Calculated properties

γ-TiCu by r2SCAN -> volume per atom 14.1 Å³ per atom [experimental value: volume = 14.22 Å³/atom (diffraction)]
Pd2SeS2Cl (C2/m) by r²SCAN+rVV10 -> volume per atom 20.2 Å³ per atom
ZrTe (P-6m2), -1.2% uniaxial strain along [0001] by PET-OMAD-S (machine-learned potential) -> volume per atom 23.4 Å³ per atom [experimental value: unstrained ZrTe (P-6m2): volume = 23.63 Å³/atom (diffraction)]
anti-CdCl2-type Y₂C by PET-OMat-S (machine-learned potential) -> volume per atom 22.9 Å³ per atom [experimental value: volume = 22.71 Å³/atom (diffraction)]
LiF, -0.5% biaxial strain in the (111) plane by PBE -> volume per atom 8.5 Å³ per atom [experimental value: unstrained LiF (Fm-3m): volume = 8.17 Å³/atom (diffraction)]
Rb2SiS3 (C2/m) by r²SCAN+rVV10 -> volume per atom 29.0 Å³ per atom [experimental value: volume = 29.48 Å³/atom (296 K, diffraction)]
MgAl₂H₈ (P1, triclinic) by vdW-DF-cx -> volume per atom 9.9 Å³ per atom
NaMg₄AlP₄ (C2/m, monoclinic) by r2SCAN -> volume per atom 20.2 Å³ per atom
Ta₂NbN₃S₃ (Pmmn, orthorhombic) by r2SCAN -> volume per atom 18.0 Å³ per atom
Rb₂HfO₃ (Cmcm, orthorhombic) by r2SCAN -> volume per atom 19.3 Å³ per atom
β-tin Si (I41/amd) by PET-OMAD-S (machine-learned potential) -> volume per atom 15.0 Å³ per atom [experimental value: Si (Fd-3m): volume = 20.02 Å³/atom (diffraction)]
Li₂CN₂ (I4/mmm, tetragonal) by optB86b-vdW -> volume per atom 11.7 Å³ per atom [experimental value: volume = 11.78 Å³/atom (diffraction)]